Computed values

Crystal & Symmetry & System & Functional & Remark & Result & experiment \\
\hline
CuCdF4 & I4/mcm & - & r²SCAN & - & hole mass (in the ab plane) 25 m_e & - \\
YAl7N8 & Cm & - & r²SCAN & signs depend on the cell's orientation & electrons' part of the Pockels coefficient (r23) -0.74 pm/V; electrons' part of the Pockels coefficient (r42) -0.74 pm/V; electrons' part of the Pockels coefficient (r33) 0.55 pm/V; electrons' part of the Pockels coefficient (r21) 0.40 pm/V; electrons' part of the Pockels coefficient (r13) 0.09 pm/V & - \\
BaPd(010)/Y2C(0001) & - & - & r²SCAN+rVV10 & - & work of separation 1.13 J/m²; shortest distance across 2.84 Å; contact potential -1.87 eV & - \\
AgInSeS & Cc & - & r²SCAN + spin-orbit coupling & The undoped crystal's own electrons and holes change the coefficient by 10 μV/K or more up to 10¹⁹ per cm³ at 900 K, and the second set's often at heavier doping and lower temperature too. Those values, of which some even have their sign reversed, hang on the gap, and on giving electrons and holes the same relaxation time. r2SCAN usually makes a gap too narrow. HSE06 gives these bands a gap of 1.22 eV & undoped Seebeck coefficient (best conducting, 600 K) -374 μV/K; undoped Seebeck coefficient (best conducting, 900 K) -270 μV/K; undoped Seebeck coefficient (second, 600 K) -429 μV/K; undoped Seebeck coefficient (second, 900 K) -282 μV/K; undoped Seebeck coefficient (third, 600 K) -426 μV/K; undoped Seebeck coefficient (third, 900 K) -289 μV/K & - \\
Mn13FeSi2O22 & P-3m1 & - & r²SCAN+U & - & states at the Fermi level 0.19 per eV per atom & - \\
ZrFe4Al8 & I4/mmm & - & r²SCAN & - & percent change of axes for 1 percent of volume (a) 0.34; percent change of axes for 1 percent of volume (c) 0.33 & - \\
L12 Fe3Ga & - & -2.25% [111] uniaxial strain & r²SCAN+SOC & - & net magnetic moment 1.8 μB per atom & - \\
SrCoO3 & C2/c & - & r²SCAN+U shifted to the HSE06 gap & - & refractive index at 589 nm (at 19° from a) 2.37; refractive index at 589 nm (along b) 2.42; refractive index at 589 nm (at 11° from c) 2.76 & - \\
GaRuSbO6 & P42nm & for T = 600 K & r²SCAN & - & lattice thermal conductivity 13 W/(m K); isotopically pure lattice thermal conductivity 13 W/(m K); lattice thermal conductivity in 100 nm grains 8.7 W/(m K); lattice thermal diffusivity 3.7 mm²/s; isochoric heat capacity 3.51 MJ/(m³ K); heat capacity weighted anharmonic linewidth percent of frequency 1.9 & - \\
Cs4Au3 & I-43d & - & r²SCAN & - & states at the Fermi level per eV per atom of its element (Au 5d) 0.014 & - \\
Ca2Pt3O8 & R-3m & - & r²SCAN & without LO-TO splitting & highest zone-center phonon frequency 623 cm⁻¹ & - \\
LiHI & Immm & - & HSE & - & calculated band gap 5.6 eV & - \\
CdHgZn2S4 & Ama2 & - & r²SCAN & - & formation energy -0.7 eV per atom & - \\
Ca2Sn(101)/KErTe2(10-14) & - & - & r²SCAN+rVV10 & - & work of separation 0.734 J/m²; shortest distance across 3.03 Å; interface dipole -0.126 eV & - \\
NaY3Te4 & Cmmm & - & r²SCAN+rVV10 & - & states at Fermi level with spin-orbit coupling 0.38 per eV per atom & - \\
Mg3MoN4 & Pmn21 & conduction electrons & HSE06 + spin-orbit coupling & - & Seebeck coefficient at 300 K (doping 1e+18 per cm³) -738 μV/K; Seebeck coefficient at 300 K (doping 1e+19 per cm³) -540 μV/K; Seebeck coefficient at 300 K (doping 1e+20 per cm³) -344 μV/K; Seebeck coefficient at 300 K (doping 1e+21 per cm³) -158 μV/K & - \\
rock-salt PbS & - & - & GW (G₀W₀@r²SCAN) & - & calculated least direct gap 0.92 eV; quasiparticle weight at valence top 0.77; quasiparticle weight at conduction bottom 0.79; calculated band gap with spin-orbit coupling 0.42 eV; calculated least direct gap with spin-orbit coupling 0.42 eV & smallest direct gap 0.41 eV (rocksalt, 300 K), band gap 0.42 eV (300 K) \\
Sc2ZnAs & Amm2 & - & r²SCAN & - & plasma frequency 3.34 eV; rms Fermi velocity 3.66 ×10⁵ m/s; resistivity times mean free path 16.6 ×10⁻¹⁶ Ω m²; lowest plasma frequency 2.46 eV; highest plasma frequency 4.34 eV; resistivity times mean free path along best axis 9.81 ×10⁻¹⁶ Ω m² & - \\
KSrNb2O6F & Immm & electrons & HSE06 + spin-orbit coupling & - & Seebeck coefficient at 600 K (doping 1e+18 per cm³) -595 μV/K; Seebeck coefficient at 600 K (doping 1e+19 per cm³) -397 μV/K; Seebeck coefficient at 600 K (doping 1e+20 per cm³) -201 μV/K; Seebeck coefficient at 600 K (doping 1e+21 per cm³) -41 μV/K & - \\
Na4PbSi2S6 & C2 & - & r²SCAN & - & calculated band gap 2.7 eV & - \\
Na2AuSb & Cmcm & Ca on Na's site & r²SCAN+rVV10 with HSE06 band edges & further charges may be stable & transition level above valence band (+1/0) 0.66 eV; transition level below conduction band (+1/0) 0.01 eV & - \\
In2TiO5 & Pnma & - & r²SCAN & - & mean linear thermal expansion (100 K) 2.2 ppm/K; mean linear thermal expansion (200 K) 5.0 ppm/K; mean linear thermal expansion (300 K) 6.5 ppm/K; mean linear thermal expansion (400 K) 7.2 ppm/K; mean linear thermal expansion (500 K) 7.6 ppm/K; mean linear thermal expansion (700 K) 8.0 ppm/K & - \\
Cr23C6-type Sc2Ni21B6 & - & - & r²SCAN & - & volume 10 Å³ per atom & volume 10.25 Å³/atom (293 K, diffraction) \\
Mg3TeO6 & R-3 & point defect F(O), 18f lattice site located at 0.03, 0.2, 0.4 & r²SCAN with HSE06 band edges & further charges may be stable & zero phonon line (hole capture at charge -1) 3.83 eV; relaxation energy (hole capture at charge -1) 1.38 eV; mean phonon energy (hole capture at charge -1) 61 meV; lower bound on the Huang Rhys factor (hole capture at charge -1) 22.7; classical barrier to nonradiative capture (hole capture at charge -1) 1.08 eV; emission peak if radiative (hole capture at charge -1) 2.45 eV & - \\